DFT results

Within r²SCAN+rVV10 shifted to the HSE06 gap, monoclinic Zn3SbI3 (space group Pm) is found to have a calculated offset of the absorption onset above the band gap of 0.64 eV, an optical absorption edge at 10 μm⁻¹ (direct transitions only) of 3.08 eV, an optical absorption coefficient for vertical transitions at a wavelength of 589 nm of 0.41 per μm and an ideal solar cell efficiency for a 0.5 μm thick absorber with direct absorption only of 14.4 %.
Within r²SCAN, tetragonal Zr2TaZn (space group P4/mmm) is found to have a distance between the nearest zirconium and zinc atoms of 2.93 Å and a distance between the nearest zirconium and tantalum atoms of 2.95 Å.
monoclinic Sr2LaAgTe4 (space group P2/m) was studied in r²SCAN+rVV10, where its average volume per atom equals 34 Å^3/atom.
rhombohedral PbB2GeO6 (space group R-3) was studied in r²SCAN, where its ε(0) equals 16.
Within r²SCAN, Nb3Au2 (space group I4/mmm) (at 300 K) is found to have a phonon frequency at which cumulative κ_lat reaches 50% of the total of 51 cm⁻¹ and a phonon frequency at which cumulative κ_lat reaches 90% of the total of 159 cm⁻¹.
trigonal TlAs2O6 (space group P-31m) was studied in r²SCAN + spin-orbit coupling, where its intrinsic a-axis conductivity per unit relaxation time (σ_a/τ) at T = 900 K equals 0.00084 ×10¹⁸ per Ω m s and its relaxation-time-normalized electrical conductivity of the undoped crystal parallel to the c axis at 900 K equals 0.0010 ×10¹⁸ per Ω m s.
triclinic Fe7(HPO4)4(PO4)2 (space group P-1) was studied in r²SCAN+U, where its C45 equals 2.9 GPa, its C46 equals -1.1 GPa and its C56 equals -5.8 GPa.
Within r²SCAN, NaSr3Be3(BO3)3F4 (space group R3m) (remark: signs depend on the cell's orientation) is found to have a Pockels coefficient r22 of -0.98 pm/V, a Pockels coefficient r33 of -0.33 pm/V, a Pockels coefficient r13 of 0.06 pm/V and a Pockels coefficient r51 of 0.05 pm/V.
Within r²SCAN with HSE06 band edges, a N(O) center in LiNbO3-type MgTiO3 (space group R3c) is found to have a (+3/+2) triple donor level above the valence band of 1.52 eV, a (+3/+2) triple donor level below the conduction band of 3.59 eV, a (0/−1) acceptor level above the valence band of 2.19 eV and a (0/−1) acceptor level below the conduction band of 2.93 eV.
Within PBEsol, monoclinic Ba2UCu2S5 (space group C2/m) (remark: without LO-TO splitting) is found to have a maximum zone-center phonon frequency (no LO-TO splitting) of 350 cm⁻¹.
olivine Mn2GeS4 was studied in r²SCAN, where its average volume per atom equals 20 Å^3/atom. Experimentally, Mn2GeS4 (Pnma) has a volume of 20.55 Å³/atom (diffraction).
trigonal Mo3CrGa2C2 (space group P3m1) was studied in r²SCAN, where its C11 equals 311 GPa, its C12 equals 100 GPa, its C13 equals 145 GPa, its C33 equals 300 GPa, its C44 equals 124 GPa and its C14 equals 3.1 GPa.
the AlP/AlGaAs (Al fraction 0.125) heterojunction, coherently strained to (001)-oriented AlP was studied in HSE06 + spin-orbit coupling, where its conduction band offset E_c(second layer) − E_c(first layer) equals 0.580 eV, its valence band offset E_v(first layer) − E_v(second layer) equals -1.248 eV, its calculated energy gap of the first layer equals 2.250 eV and its calculated energy gap of the second layer equals 1.582 eV.
Within r²SCAN+rVV10, NbMoTe4 (space group Pm) is found to have a distance between the nearest molybdenum and tellurium atoms of 2.72 Å and a distance between the nearest niobium and tellurium atoms of 2.77 Å.
A (100)-oriented surface of ThCr2Si2-type GdIr2Si2 (6.1 Å film) was studied in r²SCAN (remark: not the ground state), where its density of states within about 0.2 eV of the Fermi energy equals 0.534 states/eV per atom, its spin polarization near the Fermi level equals 20.44 % and its maximum atom-resolved spin moment equals 7.196 μ_B.
Bi substituting for Pt (next to 3 Se and 3 Te) in a sheet of Pt3Se4Te2 (1 in 9) was studied in LDA (remark: doubtful), where its electron affinity equals 5.0 eV.